First-principles data

We ran r²SCAN+rVV10 on Y₄Sb₂PS in P2/m (remark: metallic, and in good metals electrons carry most of the heat) and found that its bulk over shear modulus is 1.53, its longitudinal sound speed is 5.22 km/s, its transverse sound speed is 3.09 km/s, its mean sound speed is 3.42 km/s, its Debye temperature is 346 K and its minimum lattice thermal conductivity is 0.73 W/(m K).

We ran r²SCAN+rVV10 on Ca₂SnP (calcium tin phosphide) in Cmcm (remark: metallic, and in good metals electrons carry most of the heat) and found that its bulk over shear modulus is 1.89, its longitudinal sound speed is 4.48 km/s, its transverse sound speed is 2.49 km/s, its mean sound speed is 2.78 km/s, its Debye temperature is 272 K and its minimum lattice thermal conductivity is 0.57 W/(m K).

We ran r²SCAN+U on MnTe6O13 in R-3 and found that its bulk over shear modulus is 1.36, its longitudinal sound speed is 3.81 km/s, its transverse sound speed is 2.32 km/s, its mean sound speed is 2.56 km/s, its Debye temperature is 311 K and its minimum lattice thermal conductivity is 0.78 W/(m K).

We ran r2SCAN on MoCr₂Ir₅ intermetallic in Fmm2 (remark: metallic, and in good metals electrons carry most of the heat) and found that its bulk over shear modulus is 1.78, its longitudinal sound speed is 5.46 km/s, its transverse sound speed is 3.09 km/s, its mean sound speed is 3.44 km/s, its Debye temperature is 425 K and its minimum lattice thermal conductivity is 1.1 W/(m K).

We ran r2SCAN on Y4Au2In5 in P2/m (remark: metallic, and in good metals electrons carry most of the heat) and found that its bulk over shear modulus is 1.97, its longitudinal sound speed is 3.77 km/s, its transverse sound speed is 2.08 km/s, its mean sound speed is 2.31 km/s, its Debye temperature is 236 K and its minimum lattice thermal conductivity is 0.52 W/(m K).

We ran r2SCAN on Ba₂SrB₂O₆ in R3̄m and found that its bulk over shear modulus is 2.61, its longitudinal sound speed is 5.07 km/s, its transverse sound speed is 2.55 km/s, its mean sound speed is 2.86 km/s, its Debye temperature is 346 K and its minimum lattice thermal conductivity is 0.93 W/(m K).

When Ba₂Ga₂Ge (barium gallium germanide) in C2/m is calculated with r2SCAN (remark: metallic, and in good metals electrons carry most of the heat), the bulk over shear modulus is 1.60, the longitudinal sound speed is 3.46 km/s, the transverse sound speed is 2.02 km/s, the mean sound speed is 2.24 km/s, the Debye temperature is 212 K and the minimum lattice thermal conductivity is 0.42 W/(m K).

We ran r²SCAN+U on V₄Mo₂O₁₃ (vanadium molybdenum oxide) in P1 and found that its bulk over shear modulus is 1.40, its longitudinal sound speed is 5.62 km/s, its transverse sound speed is 3.40 km/s, its mean sound speed is 3.76 km/s, its Debye temperature is 483 K and its minimum lattice thermal conductivity is 1.3 W/(m K).

We ran r2SCAN on DyOs₂ intermetallic in P6₃/mmc (remark: metallic, and in good metals electrons carry most of the heat) and found that its bulk over shear modulus is 4.67, its longitudinal sound speed is 4.17 km/s, its transverse sound speed is 1.70 km/s, its mean sound speed is 1.93 km/s, its Debye temperature is 220 K and its minimum lattice thermal conductivity is 0.62 W/(m K).

When Ba₂RuPdGa₆ intermetallic in R3̄m is calculated with r2SCAN (remark: metallic, and in good metals electrons carry most of the heat), the bulk over shear modulus is 2.03, the longitudinal sound speed is 4.30 km/s, the transverse sound speed is 2.34 km/s, the mean sound speed is 2.61 km/s, the Debye temperature is 276 K and the minimum lattice thermal conductivity is 0.63 W/(m K).

When BaPtSb (barium platinum antimonide) in I4₁md is calculated with r²SCAN+rVV10 (remark: metallic, and in good metals electrons carry most of the heat), the bulk over shear modulus is 2.43, the longitudinal sound speed is 3.55 km/s, the transverse sound speed is 1.83 km/s, the mean sound speed is 2.05 km/s, the Debye temperature is 199 K and the minimum lattice thermal conductivity is 0.43 W/(m K). Experiment gives BaPtSb (P-6m2) a Debye temperature of 186 K (single crystal, calorimetric, low-temperature specific heat).

When PdC₁₀N₂H₁₀Cl₆ in P1̄ is calculated with r²SCAN+rVV10, the bulk over shear modulus is 3.12, the longitudinal sound speed is 3.09 km/s, the transverse sound speed is 1.46 km/s, the mean sound speed is 1.65 km/s, the Debye temperature is 207 K and the minimum lattice thermal conductivity is 0.59 W/(m K).

When MgNb4Ir5 in P4/mmm is calculated with r2SCAN (remark: metallic, and in good metals electrons carry most of the heat), the bulk over shear modulus is 2.43, the longitudinal sound speed is 4.99 km/s, the transverse sound speed is 2.57 km/s, the mean sound speed is 2.88 km/s, the Debye temperature is 343 K and the minimum lattice thermal conductivity is 0.90 W/(m K).

When Y₂Ir₃PdGe₄ (yttrium iridium palladium germanide) in P4̄m2 is calculated with r2SCAN (remark: metallic, and in good metals electrons carry most of the heat), the bulk over shear modulus is 3.71, the longitudinal sound speed is 4.52 km/s, the transverse sound speed is 2.01 km/s, the mean sound speed is 2.27 km/s, the Debye temperature is 259 K and the minimum lattice thermal conductivity is 0.70 W/(m K).

When ScAlF₆ (scandium aluminum fluoride) in R3̄ is calculated with r2SCAN, the bulk over shear modulus is 0.55, the longitudinal sound speed is 4.96 km/s, the transverse sound speed is 3.62 km/s, the mean sound speed is 3.91 km/s, the Debye temperature is 494 K and the minimum lattice thermal conductivity is 1.2 W/(m K).

When Y₃CoNi₂ intermetallic in P4/mmm is calculated with r2SCAN (remark: metallic, and in good metals electrons carry most of the heat), the bulk over shear modulus is 1.89, the longitudinal sound speed is 4.75 km/s, the transverse sound speed is 2.65 km/s, the mean sound speed is 2.95 km/s, the Debye temperature is 327 K and the minimum lattice thermal conductivity is 0.78 W/(m K).

When TaPt₆Ag intermetallic in P4/mmm is calculated with r2SCAN (remark: metallic, and in good metals electrons carry most of the heat), the bulk over shear modulus is 2.93, the longitudinal sound speed is 4.27 km/s, the transverse sound speed is 2.07 km/s, the mean sound speed is 2.33 km/s, the Debye temperature is 277 K and the minimum lattice thermal conductivity is 0.75 W/(m K).

When AuZnIn4 in P4/mmm is calculated with r2SCAN (remark: metallic, and in good metals electrons carry most of the heat), the bulk over shear modulus is 2.83, the longitudinal sound speed is 3.17 km/s, the transverse sound speed is 1.55 km/s, the mean sound speed is 1.74 km/s, the Debye temperature is 181 K and the minimum lattice thermal conductivity is 0.43 W/(m K).

When La₂NiGaSe₅ (lanthanum nickel gallium selenide) in Cmc2₁ is calculated with r2SCAN, the bulk over shear modulus is 1.81, the longitudinal sound speed is 3.88 km/s, the transverse sound speed is 2.19 km/s, the mean sound speed is 2.43 km/s, the Debye temperature is 248 K and the minimum lattice thermal conductivity is 0.54 W/(m K).

We ran r2SCAN on L21 Rh₂MnHf (remark: metallic, and in good metals electrons carry most of the heat) and found that its bulk over shear modulus is 2.50, its longitudinal sound speed is 4.98 km/s, its transverse sound speed is 2.54 km/s, its mean sound speed is 2.85 km/s, its Debye temperature is 339 K and its minimum lattice thermal conductivity is 0.90 W/(m K).

When MoSCl in F4̄3m is calculated with r2SCAN, the bulk over shear modulus is 1.63, the longitudinal sound speed is 5.03 km/s, the transverse sound speed is 2.92 km/s, the mean sound speed is 3.24 km/s, the Debye temperature is 360 K and the minimum lattice thermal conductivity is 0.84 W/(m K).

When CaSO₃ in Ama2 is calculated with r2SCAN, the bulk over shear modulus is 2.50, the longitudinal sound speed is 6.06 km/s, the transverse sound speed is 3.10 km/s, the mean sound speed is 3.47 km/s, the Debye temperature is 429 K and the minimum lattice thermal conductivity is 1.2 W/(m K).

When CdAg₂SiSe₃S in Cm is calculated with r²SCAN+rVV10, the bulk over shear modulus is 4.02, the longitudinal sound speed is 3.72 km/s, the transverse sound speed is 1.61 km/s, the mean sound speed is 1.81 km/s, the Debye temperature is 186 K and the minimum lattice thermal conductivity is 0.46 W/(m K).

We ran r2SCAN on Na₃Sb₃O₁₄As₂ in P2₁/c and found that its bulk over shear modulus is 1.62, its longitudinal sound speed is 6.00 km/s, its transverse sound speed is 3.49 km/s, its mean sound speed is 3.87 km/s, its Debye temperature is 492 K and its minimum lattice thermal conductivity is 1.3 W/(m K).